Simulation summary

r2SCAN+rVV10 run on Y2Te2S [Ibam] finished: first-order pressure coefficient of the electronic gap = -77.7 meV/GPa, calculated band gap volume deformation potential = 4.54 eV, calculated hydrostatic deformation potential of the lowest direct gap (dE/d ln V) = 7.35 eV, incompressibility K = 58.5 GPa
r2SCAN+rVV10 run on non-crystalline HfO2-TiO2 (molar ratio 73:27) (remark: a learned potential made the glass) finished: mass per unit volume = 8.174 g/cm^3, E = 147.152 GPa, mean coordination of the cations = 6.332, mean bond distance = 2.070 Å, formation energy = -3.617 eV/atom
r2SCAN+U run on V2OF5 [P1] finished: valence-band effective DOS at 300 K = 9.5e+20 cm^-3, valence-band separation Ev1 − Ev2 within the VBM spin channel = 0.02 eV, energy spacing ΔE between the α- and β-spin valence-band tops = 0.05 eV
r2SCAN run on Ca2AlGe [Amm2] finished: D(EF) = 0.28 per eV per atom
r2SCAN+rVV10 run on ZrLi2Cs2Te4 [C222, #21] finished: per-atom electron population of the occupied Cs(5p) states = 6.0, occupied Cs 5p band center relative to the valence band maximum = -8.48 eV, per-atom electron population of the occupied Zr(4d) states = 2.9, per-atom electron population of the occupied Te(5s) states = 1.8, occupied Te 5s band center relative to the valence band maximum = -10.09 eV, per-atom electron population of the occupied Te(5p) states = 4.9
r2SCAN+rVV10 run on CeCsSiS4 [Pnma, #62] finished: crystal density = 3.72 g/cm^3; vs measured: CeCsSiS4 (orthorhombic): density = 3.656 g/cm³ (single crystal, X-ray density)
r2SCAN+rVV10 run on CuO2F [C222_1, #20] finished: mean force-constant self-term for Cu = 275 N/m, mean force-constant self-term for O = 326 N/m, mean force-constant self-term for F = 133 N/m
r2SCAN run on double perovskite RuLuBa2O6 finished: shear modulus G = 92.3 GPa, E = 231 GPa, Poisson coefficient = 0.25, crystal density = 7.56 g/cm^3, incompressibility K = 154 GPa, universal elastic anisotropy (AU) = 0.18
HSE06 run on ZrCu4S4 [I-42m, #121] finished: calculated smallest direct gap = 2.91 eV, calculated Eg (with SOC) = 2.73 eV
r2SCAN run on TiCaAs2 [R-3m, #166] finished: formation enthalpy = -1.18 eV/atom
r2SCAN+rVV10 run on Sn2MgSe4 [C2, #5] finished: first-order pressure coefficient of the electronic gap = -546 meV/GPa, calculated band gap volume deformation potential = 9.56 eV, calculated hydrostatic deformation potential of the lowest direct gap (dE/d ln V) = 3.84 eV, incompressibility K = 17.5 GPa
r2SCAN run on 36H-SiC [P3m1, #156], +1% equibiaxial strain in (0001) finished: mean atomic volume = 10.5 A^3/atom; vs measured: unstrained SiC (P3m1): volume = 10.33 Å³/atom (diffraction)
HSE06 run on MnAl12 [Im-3], Au substituting for Al, 8.33% Au finished: density of states N(E) averaged over approximately EF ± 0.4 eV = 0.337 states/eV per atom
r2SCAN run on Hg3Mg2S4Se [Imm2, #44] finished: mean atomic volume = 25.3 A^3/atom
r2SCAN+rVV10 with HSE06 band edges run on cubic GeTe (110) covered by cubic InP (110) finished: valence band lineup (InP measured from GeTe) = -1.24 eV, conduction band lineup (InP measured from GeTe) = -0.140 eV
LDA run on SrBaGeSe4 [Pm, #6] finished: calculated bandgap energy = 1.26 eV
r2SCAN run on Cu4Ta5Si4 [I4/m, #87] finished: real permittivity ε′ at 633 nm = 2.6, imaginary part of the dielectric function at 633 nm = 21
r2SCAN run on Ta16W11Os5 [Im-3m] finished: bulk modulus B = 277 GPa
r2SCAN+U and HSE06 run on MoSr4O6 [C2/c, #15] finished: centre of the most intense infrared absorption band = 261 cm-1, integrated molar absorption coefficient of the strongest IR band = 1155 km/mol, total intensity of the IR-active modes = 8311 km/mol, highest polar longitudinal optical phonon frequency = 593 cm-1
r2SCAN run on Cu4Os2Ba2P5 [I4/mmm, #139] finished: crystal density = 7.39 g/cm^3, cohesive energy per atom = 4.65 eV/atom, electronic density of states at the Fermi level N(EF) = 0.486 per eV per atom
r2SCAN run on AgTaZr2 [Pmmm, #47] finished: magnitude of CQ(Ta) = 1925 MHz, highest ν_NQR(Ta) = 388 MHz, principal component of the electric field gradient at the silver site = -7.37 ×10²¹ V/m², quadrupole asymmetry parameter for silver = 0.49
r2SCAN run on Ca2Ir3AlSi4 [P-4m2] finished: abs. cross section per particle volume (small sphere in water, 400–700 nm) = 25 μm²/μm³, abs. cross section per particle volume (small sphere in water, 700–1350 nm) = 4.8 μm²/μm³
r2SCAN run on Ni5Fe3 [P4/mmm, #123] finished: density of states N(E) averaged over approximately EF ± 0.2 eV = 0.617 states/eV per atom, electron spin polarization in an energy window around EF = -53.73 %, maximum atom-resolved spin moment = 3.061 Bohr magnetons
r2SCAN+U run on bradaczekite (NaCu4As3O12) finished: formation enthalpy = -1.30 eV/atom
r2SCAN+rVV10 run on rhombohedral BiI3 finished: principal component of the electric field gradient at the bismuth site = 0.94 ×10²¹ V/m², quadrupole asymmetry parameter for bismuth = 0.00, magnitude of CQ(Bi) = 9.54 MHz, highest ν_NQR(Bi) = 1.59 MHz, principal component of the electric field gradient at the iodine site = -41.2 ×10²¹ V/m², quadrupole asymmetry parameter for iodine = 0.07
r2SCAN run on CaCuBN [P4/nmm] finished: imaginary dielectric function ε2 (interband only) at 3 eV = 4.9, imaginary dielectric function ε2 (interband only) at 5 eV = 3.7
r2SCAN run on Ru2ZrSi3 [I4/mmm, #139] finished: mean atomic volume = 16.1 A^3/atom
r2SCAN+rVV10 run on Mg-terminated cubic perovskite-structured KMgF3 (001)–Na (110) interface (remark: this method failed a lab check: a work of adhesion's change between two substrates) finished: interface separation energy = 0.280 J/m^2, work of adhesion (capped at twice the metal surface energy) = 0.278 J/m^2, equilibrium contact angle = 86.7 deg
HSE06 run on Tl2NaKCl4 [P2/m, #10] finished: calculated bandgap energy = 3.99 eV
r2SCAN run on Sc4C2Bi [R-3m] (remark: metallic, and in good metals electrons carry most of the heat) finished: B/G = 1.96, speed of sound (longitudinal) = 5.34 km s⁻¹, transverse wave speed cT = 2.95 km s⁻¹, average speed of sound = 3.28 km s⁻¹, characteristic Debye temperature Θ = 369 K, amorphous limit of the lattice thermal conductivity = 0.89 W/(m K)
r2SCAN run on Ag2GeTe3 [Cmc2_1, #36], (010) facet, 11.4 Å thick film finished: calculated bandgap energy = 0.51 eV; vs measured: bulk Ag2GeTe3 (phase not stated): band gap = 0.25 eV (thermal gap, transport)
r2SCAN run on Cd23Th6 [Fm-3m, #225] finished: Fermi-level DOS projected onto Th 6d orbitals (per eV per Th atom) = 0.98, Fermi-level DOS projected onto Th 5f orbitals (per eV per Th atom) = 0.27, Fermi-level DOS projected onto Cd 4d orbitals (per eV per Cd atom) = 0.007